Computed values

With HSE12, we obtain for Mg-site Ca (Ca_{Mg}) in tetragonal Ba1 Mg2 Sb2 in #139 (sublattice concentration 1/18) a theoretical widest gap near the Fermi level of 1.057 eV and a theoretical gap between filled and empty levels of 1.057 eV.

Calculations on Si substituting for O in GdVO4 in I41/amd (12.5% Si) with DD-RSH-CAM (remark: doubtful) yield a theoretical widest gap near the Fermi level of 2.007 eV.

With HSE06 hybrid DFT, we obtain for a neutral Rb monovacancy (V_{Rb}) in rhombohedral Mg4 Rb1 Sb3 in #166 (calculated in a cell of 32 atoms) a theoretical widest gap near the Fermi level of 1.110 eV and a theoretical gap between filled and empty levels of 0.000 eV.

With GW (G0W0 from r2SCAN), we obtain for O-site S (S_{O}) (5-fold site) in orthorhombic strontium stannate in #62 (4.17% S substitution) a theoretical widest gap near the Fermi level of 3.540 eV and a theoretical gap between filled and empty levels of 3.540 eV. In the lab, undoped SrSnO3 (orthorhombic perovskite, Pnma) shows a band gap of 4.27 eV (indirect).

Calculations on orthorhombic La1 N2 O1 Ta1 in #26 with HSE12s yield a theoretical widest gap near the Fermi level of 2.060 eV and a theoretical gap between filled and empty levels of 2.060 eV. Measurements on La1 N2 O1 Ta1 (alloy, C2/m) find a band gap of 1.9 eV (optical measurement).

Calculations on O-site N (N_{O}) (site 1 of 3) in rhombohedral ZnSiO₃ (zinc metasilicate) in #160 (8.33% N substitution) with GW (G0W0 from r2SCAN) yield a theoretical widest gap near the Fermi level of 2.674 eV and a theoretical gap between filled and empty levels of 2.674 eV.

With AM05, we obtain for Mg-site Mo (Mo_{Mg}) in zincblende magnesium selenide (sublattice concentration 1/27) a theoretical widest gap near the Fermi level of 1.198 eV and a theoretical gap between filled and empty levels of 0.000 eV. Measurements on undoped MgSe (zincblende, F-43m) find a band gap of 4.0 eV.

Calculations on monoclinic Cd1 Mg1 Te4 Zn2 in #6 with DD-r2SCANH yield a theoretical widest gap near the Fermi level of 2.395 eV and a theoretical gap between filled and empty levels of 2.395 eV.